DFT results

barium azide(010) surface [P2₁/m] (slab thickness = 6.5 Å) was studied in HISS, where its computed band gap equals 5.41 eV.
LiSrYS₃ [C2/m] was studied in HSE, where its computed band gap equals 2.61 eV.
Within HSE, MgTiN₂ [I4̄2d] is found to have a computed band gap of 3.31 eV.
MgGa₂GeO₆ [P2₁/c] was studied in r²SCAN, where its computed band gap equals 2.96 eV.
Within HSE, LiNiF4 [C2/m] is found to have a computed band gap of 3.37 eV.
K₃Cd₂Cl₂F₅ [I4/mmm] was studied in HSE, where its computed band gap equals 5.29 eV.
Within r²SCAN, Co₁₅Pt₅Cu₇Ge [P3̄m1] is found to have a computed band gap of 0.00 eV.
Ba₄Zn₂PNAs₂ [Pm] ((001) plane strained biaxially by -1%) was studied in GGA-PBEsol, where its computed band gap equals 0.34 eV.
Within r²SCANh, 2H-molybdenum ditelluride is found to have a computed band gap of 1.45 eV. Experimentally, it has a band gap of 1.0 eV (2H).
nickel chloride [P3̄m1] was studied in HSE06+D3, where its computed band gap equals 4.24 eV. When NiCl2 (R-3m) is measured, the band gap is 4.7 eV.
CrRuAl₃ [Cmmm] was studied in r²SCAN, where its computed band gap equals 0.00 eV.
K₂TiF₈ [C2/m] was studied in HSE, where its computed band gap equals 5.82 eV.
Within r²SCAN, YCrMoN₄ [P2/m] is found to have a computed band gap of 0.00 eV.
triiron boride [I4̄2m] ((001) plane strained biaxially by +1.5%) was studied in HSE, where its computed band gap equals 0.00 eV.
Within DFT-LDA, ordered TiS₁.₂₅Te₀.₇₅ [P3m1] is found to have a computed band gap of 0.00 eV.
Fe2V3O8 [Cmc21] was studied in HSE, where its computed band gap equals 1.72 eV.
Within DFT-LDA, manganese aluminum boride MAB phase ((100) plane strained biaxially by +1.2%) is found to have a computed band gap of 0.00 eV. Measurements on unstrained Mn2AlB2 (Cmmm) find a band gap of 0 eV (metallic, no gap).
Within HSE, CeBiNTe₂ [P4/nmm] is found to have a computed band gap of 0.80 eV.
Within HSE, LuVO3 [Pnma] is found to have a computed band gap of 2.44 eV.
Within HSE, a random alloy of Ba₄GeAsP₃ [P4̄3n] is found to have a computed band gap of 1.58 eV.
Hg5W18O54 [Cm] was studied in HSE, where its computed band gap equals 0.73 eV.
CoNiGeSi₃ [R3m] (+1.6% axial strain along [0001] at fixed cross-section) was studied in r²SCAN, where its computed band gap equals 0.00 eV.
MoNiRu₂ [P4/mmm] was studied in r²SCAN, where its computed band gap equals 0.00 eV.
LuScCu₂O₂Te₂ [P4mm] (in the unit cell of LuScCu₂O₂Se₂) was studied in B1WC, where its computed band gap equals 1.70 eV.
Within CAM-B3LYP, orthorhombic perovskite lanthanum indate (single point on the r2SCAN geometry) is found to have a computed band gap of 7.33 eV.
Ba₂Sr₂CaTi₅O₁₅ [Amm2] was studied in HSE, where its computed band gap equals 3.67 eV.
SrPb2O2Te [P21/m] was studied in HSE, where its computed band gap equals 1.89 eV.
Cr3Pd7 [C2/m] (no spin) was studied in OFR2, where its computed band gap equals 0.00 eV.
Within GGA-PBEsol, full-Heusler Co₂FeAl (under uniaxial strain of -2.4% in the [001] direction) is found to have a computed band gap of 0.00 eV.
Within HSE, Sr₂Ca₂SbAsO [I4mm] is found to have a computed band gap of 1.57 eV.
NaCaN [Pnma] was studied in HSE, where its computed band gap equals 1.91 eV.
CeNiAsH₂ [P6₃/mmc] was studied in HSE, where its computed band gap equals 0.00 eV.